First-principles data

Fe8Mn3Ni3Pt2 (space group Amm2) was studied in SevenNet-0 (machine-learned potential) (remark: doubtful: it relaxed to a cell whose proportions differ from the given one's by over 8%), where its G_H equals 65.43 GPa, its E_VRH equals 170.1 GPa, its VRH Poisson's ratio equals 0.300, its longitudinal wave velocity of the polycrystalline aggregate equals 4.694 km/s, its polycrystalline shear wave velocity equals 2.510 km/s and its Debye temperature (elastic) equals 366.9 K.
Within hybrid DFT (HSE06), CuF6La (space group R-3m) is found to have a theoretical VBM–CBM gap of 3.95 eV.
GeO3Zn2 (space group P-1) was studied in DFT (r2SCAN), where its magnetic moment per atom equals 0.00 μB/atom.
AlGa3O8Zn2 (space group R-3m) was studied in DFT (PBEsol), where its C13 equals 110.7 GPa, its C33 equals 337.5 GPa, its C44 equals 76.95 GPa, its VRH Poisson's ratio equals 0.302, its longitudinal wave velocity of the polycrystalline aggregate equals 7.268 km/s and its polycrystalline shear wave velocity equals 3.871 km/s.
Tl2(OH)Br (space group P21/m) was studied in r²SCAN+rVV10, where its VB1–VB2 splitting equals 0.27 eV.
FeH4N2O4P (space group Pccn) was studied in DFT (r2SCAN), where its distance to the convex hull equals 92 meV per atom, its cohesive energy of the solid equals 4.36 eV per atom and its ρ_calc equals 2.87 g/cm³.
BaIn2Sn2 (space group I4/mmm) was studied in DFT (r2SCAN), where its NN In–Sn separation equals 3.02 Å and its NN Ba–Sn separation equals 3.83 Å.
Ni7BeGe4 (space group Pm) was studied in DFT (r2SCAN), where its atomic volume equals 11.4 A^3/atom.
GaIn7S4Se4 (space group P3m1) ((0001) biaxial strain, ε_∥ = +3%, ε_⊥ = 0) was studied in TPSS, where its theoretical VBM–CBM gap equals 0.46 eV.
C6H12O14P2Zn (space group P-1) was studied in hybrid DFT (HSE06), where its theoretical VBM–CBM gap equals 4.74 eV.
Within r²SCAN+rVV10, Ce2K3Se6Th (space group C2/m) is found to have an E_f of -1.95 eV per atom.
Within MS1, Ca2O3Sc (space group Immm) is found to have an electronic density of states near the Fermi level (within about 0.2 eV) of 0.283 states/eV per atom.
A dilute Cu solute in MnCoP (space group Pnma) was studied in DFT (r2SCAN) (remark: it replaces Co), where its E_sol at the solubility limit equals 0.45 eV and its misfit volume ΔV equals 3.7 Å³ per solute atom.
Within r²SCAN with HSE06 band edges, Cr_i in AgBiCr2O8 (space group I-4) (remark: further charges may be stable; By its imaginary polar vibration the perfect crystal would distort at 0 K, and these numbers are for the undistorted form) is found to have a zero-phonon line (ZPL) for hole capture at q = +2 of 1.35 eV, a relaxation energy for hole capture in charge state +2 of 0.65 eV, a ⟨ħω⟩ (h⁺ capture, initial q = +2) of 51 meV and a HR factor S, lower limit (h⁺ capture, charge state +2) of 12.7.
Within DFT (r2SCAN), Au2InSr2 (space group C2/c) is found to have a Sr 4d PDOS at E_F (states/eV/Sr atom) of 0.57, an Au 5d PDOS at E_F (states/eV/Au atom) of 0.094, an In 5s PDOS at E_F (states/eV/In atom) of 0.033 and an In 5p PDOS at E_F (states/eV/In atom) of 1.18.
Within HSE06 + spin-orbit coupling, the InSb0.125As0.875/In0.1875Al0.8125As0.5625Sb0.4375 heterojunction, coherently strained to (001)-oriented In0.75Al0.25As is found to have a valence band discontinuity ΔE_v (positive if higher in the first layer) of 0.260 eV and a theoretical band gap E_g of the first layer of 0.139 eV.
GeK2O5Ti (space group P4/nmm) was studied in DD-r²SCANH with spin-orbit coupling, where its theoretical VBM–CBM gap equals 6.67 eV.
melt-quenched amorphous Si0.13Sb0.32Te0.55 was studied in r²SCAN+rVV10 (remark: a learned potential made the glass; this method failed its lab check; its conductivities tend to be low), where its AF thermal conductivity at room temperature equals 0.132 W/m-K and its thermal diffusivity at room temperature equals 0.118 mm²/s.
Electrons as charge carriers in Sc2Se3 (space group Fddd) was studied in r²SCAN + spin-orbit coupling (remark: The undoped crystal's own electrons and holes change the coefficient by 10 μV/K or more up to 10¹⁸ per cm³ at 900 K, and the second set's often at heavier doping and lower temperature too. Those values hang on the gap, and on giving electrons and holes the same relaxation time. r2SCAN usually makes a gap too narrow. HSE06 gives these bands a gap of 1.30 eV), where its largest ratio of power factor to scattering time at room temperature equals 12 ×10¹⁰ W/(m K² s), its largest ratio of power factor to scattering time at 600 K equals 30 ×10¹⁰ W/(m K² s) and its largest ratio of power factor to scattering time at 900 K equals 46 ×10¹⁰ W/(m K² s).
ScPSe3 (space group R-3) was studied in r²SCAN+rVV10, where its Sc 3d PDOS at E_F (states/eV/Sc atom) equals 0.44, its P 3p PDOS at E_F (states/eV/P atom) equals 0.23 and its Se 4p PDOS at E_F (states/eV/Se atom) equals 0.30.
Y6Zn5Si (space group Cmmm) was studied in DFT (r2SCAN), where its NN Y–Zn separation equals 2.97 Å and its NN Y–Si separation equals 3.05 Å.
BMn2 (space group I4/mcm) (+2% (100) biaxial strain) was studied in DFT (LDA), where its atomic volume equals 8.5 A^3/atom. Experiment gives unstrained BMn2 (I4/mcm) a volume of 9.29 Å³/atom (diffraction).
Within hybrid DFT (HSE06), Cd_Ag in AgCuSr6 (space group P-31c) (substitution level 1/4) is found to have a ΔE_sub of 0.22 eV.
Cl6Cs2CuMn (space group I4/mmm) was studied in r²SCAN+rVV10, where its E_f equals -1.76 eV per atom.